DFT results

r2SCAN+rVV10 run on Ta2CrRh9 intermetallic (P-3m1) finished: net moment = 0.16 μB per atom
r2SCAN run on Ac3Sb2N (Pnma) finished: net moment = 0.00 μB per atom
LDA (VWN) run on TiZnSn (P63/mmc) finished: net moment = 0.21 μB per atom
r2SCAN run on Ca12Ni6In intermetallic (Im-3) finished: net moment = 0.13 μB per atom
PBEsol run on Fe2CoPt3 intermetallic, thin film exposing the (010) face, about 11 Å thick ({110} on the underlying tetragonal axes), with Ru for the outermost Fe finished: net moment = 1.24 μB per atom
r2SCAN run on La2Pt intermetallic (C2/m) finished: net moment = 0.16 μB per atom
r2SCAN run on Ag2CdSiSe3S (Pmn2_1) finished: net moment = 0.00 μB per atom
r2SCAN+U run on zinc vanadium oxide Zn3V9O16 (C2) finished: net moment = 0.00 μB per atom
r2SCAN run on Fe5Co2 (I4/mmm) finished: net moment = 2.45 μB per atom
r2SCAN+rVV10 run on Cs2PtTe2S (P21/m) finished: net moment = 0.00 μB per atom
r2SCAN+rVV10 run on radium europium telluride RaEuTe2 (R-3m) finished: net moment = 1.75 μB per atom
r2SCAN+U+rVV10 run on TiN2O6 (P1) finished: net moment = 0.00 μB per atom
r2SCAN+rVV10 run on cesium thallium indium telluride CsTlIn2Te4 (C2/c) finished: net moment = 0.00 μB per atom
r2SCAN run on strontium cobalt scandium sulfide SrCoSc2S6 (Cm) (remark: the magnetic order is undecided) finished: net moment = 0.03 μB per atom
r2SCAN run on Han purple (BaCuSi2O6) (I4/mmm) finished: net moment = 0.00 μB per atom
rVV10 run on Ru2Co2Ag intermetallic (I4mm) (remark: doubtful) finished: net moment = 0.21 μB per atom
r2SCAN run on bismuth nickel indium oxide BiNi2InO6 (R3) finished: net moment = 0.00 μB per atom
HSE06 run on BaMg4SnBi2 intermetallic (R-3m) finished: net moment = 0.00 μB per atom
HSE06 run on zirconium cobalt silicide ZrCoSi3 (Cmmm), (100) slab, 3.8 Å film finished: net moment = 0.40 μB per atom
r2SCAN run on cobalt palladium telluride CoPd2Te2 (C2) finished: net moment = 0.00 μB per atom
r2SCAN+U run on copper magnesium vanadium oxide CuMgV2O6 (C2) (remark: the magnetic order is undecided) finished: net moment = 0.10 μB per atom
r2SCAN+rVV10 run on lanthanum formate (La(HCO2)3) (R3m) finished: net moment = 0.00 μB per atom
SCAN run on Fe2Co4AlGa (P4/mmm), 1 + 1 superlattice finished: net moment = 1.25 μB per atom
HSE06 run on uranium copper phosphide UCuP2 (I4/mmm), +4.5% biaxial strain in the (001) plane, other dimensions held finished: net moment = 0.52 μB per atom [observed: unstrained UCuP2 (I4/mmm): saturation moment per atom = 0.245 μB (single crystal, magnetisation)]
LDA run on CrAu2Pd intermetallic (P4/mmm) finished: net moment = 1.03 μB per atom
r2SCAN+rVV10 run on Li2CdSnS4 (Pmn21) finished: net moment = 0.00 μB per atom
r2SCAN run on MoMn3Pd12 (P4/mmm) finished: net moment = 0.91 μB per atom
r2SCAN run on Li2PuO4 (Pnma) finished: net moment = 0.29 μB per atom
r2SCAN+U+rVV10 run on copper palladium chloride CuPdCl6 (C2/m) finished: net moment = 0.00 μB per atom
r2SCAN run on NbNiRhZn intermetallic (F-43m) finished: net moment = 0.00 μB per atom
HSE06 run on silver manganese indium telluride AgMn2InTe4 (I-42m), +1.5% biaxial strain in the (001) plane finished: net moment = 0.00 μB per atom
r2SCAN run on barium copper titanium telluride BaCuTiTe3 (Cmcm) (remark: the magnetic order is undecided) finished: net moment = 0.17 μB per atom